DFT results

Calculations on IrNi3 [Imm2] with r²SCAN yield a ΔHf of 0.0 eV per atom.
With GGA-PBEsol, we obtain for As2Li2RbSc [P-3m1] a bulk elastic modulus of 36 GPa.
Calculations on inverse trirutile Cr2O6W [P4_2/mnm] with r2SCAN+U with independent particles and r2SCAN+U's gap, at long wavelengths yield a long-wavelength birefringence in the independent-particle approximation of 0.126 and a long-wavelength refractive index (IPA) of 2.56.
Calculations on Ag3NpS8Sc3 [R-3m] with HSE yield a theoretical minimum direct band gap of 2.06 eV.
Calculations on 9R-BaMnO3 with r²SCAN yield an average volume per atom of 13 A^3/atom. Experimentally, BaMnO3 (R-3m) has a volume of 12.93 Å³/atom (diffraction).
With TPSS, we obtain for MoPtW2 [P4/mmm] an electronic DOS in a window of about ±0.2 eV centered on the Fermi energy of 0.775 states/eV per atom and an average vF of 6.197 10⁵ m/s.
With r²SCAN, we obtain for crystalline ScZr on amorphous ZrO2 with 2 O/nm² between them (remark: a learned potential made the glass) a separated-electrode WF of 3.635 eV and an unrelaxed Wad of 4.547 J/m^2.
Calculations on CoInSn3 [C2/m] with r²SCAN yield a mean Co Bader volume of 15.1 Å^3, a mean In Bader volume of 22.3 Å^3 and a mean Sn Bader volume of 24.7 Å^3.
Calculations on Ce2N4U [Pbam] with r²SCAN yield a ⟨q_Bader⟩(Ce) of 1.90 e, a ⟨q_Bader⟩(U) of 2.46 e and a ⟨q_Bader⟩(N) of -1.57 e.
Calculations on Cr3Mo3P4Zr [P-6m2] with v2-sregTM yield an electronic DOS in a window of about ±0.4 eV centered on the Fermi energy of 0.805 states/eV per atom, a spin polarization ratio near the Fermi energy of 30.95 % and a largest local spin magnetic moment μ_spin of 1.223 μB.
Calculations on C10H14O4Pt [P-1] (at 4 GPa) with HSE06+BSE yield an excitation energy of the lowest-lying bright excitonic state of 2.815 eV.
Calculations on N3SY4 [R-3m] with r²SCAN yield a real part of the relative permittivity at 633 nm of 1.3 and an imaginary dielectric function ε2(633 nm) of 0.42.